Calculated properties

Crystal, Space group, System, Functional, Volume [Å³/atom], expt.
Sc2YN3, "P-3m1, No. 164", -, DFT (LDA), 11.9, -
fluorite-type cobalt disilicide, "Fm-3m, No. 225", +1% uniaxial strain along [110], DFT (LDA), 12.3, unstrained CoSi2 (Fm-3m): volume = 12.87 Å³/atom (diffraction)